First-principles data

Q: What does optPBE-vdW give for cubic perovskite SrFeO3 (Pm-3m)?
A: The net magnetic moment μ is 0.69 μ_B/atom.
Measurements on SrFeO3 (Pm-3m) find a saturation moment per atom of 0.7 μB (in a saturating field, 4 K, pulsed-field magnetization along [111]).

Q: What does r²SCAN give for Heusler Ni₂FeAl?
A: The net magnetic moment μ is 0.94 μ_B/atom.

Task: estimate the r²SCAN result for Na₂TaVSe₄ (P-6m2).
Answer: net magnetic moment μ 0.00 μ_B/atom

Task: estimate the r²SCAN result for β-Ba₂TiO₄.
Answer: net magnetic moment μ 0.00 μ_B/atom

Task: estimate the r²SCAN+U result for MnSc2SnO6 (R3).
Answer: net magnetic moment μ 0.00 μ_B/atom

Task: estimate the GGA-PBEsol result for Cu3Au-type MnNi₃ (+2% uniaxial strain along [110], other dimensions held).
Answer: net magnetic moment μ 1.16 μ_B/atom
When unstrained MnNi3 (Pm-3m) is measured, the saturation moment per atom is 1.015 μB (ordered, annealed 3 weeks at 470 C, extrapolated to infinite field and 0 K, specific magnetization).

Q: What does r²SCAN give for Hf₃TaNi₄AlSn₃ (P-42m)?
A: The net magnetic moment μ is 0.00 μ_B/atom.

Task: estimate the TM result for Sr2LaRuO6 (P-1).
Answer: net magnetic moment μ 0.30 μ_B/atom

Q: What does r²SCAN+U give for MoO(OH) (P2₁/m)?
A: The net magnetic moment μ is 0.00 μ_B/atom.

Q: What does r²SCAN give for Nb₅VPt₂ (P-4m2)?
A: The net magnetic moment μ is 0.00 μ_B/atom.

Task: estimate the r²SCAN result for TiNb₂Zn (P4mm).
Answer: net magnetic moment μ 0.00 μ_B/atom

Task: estimate the r²SCAN result for Co₂UN₂ (I4₁/amd) (remark: the magnetic order is undecided).
Answer: net magnetic moment μ 0.41 μ_B/atom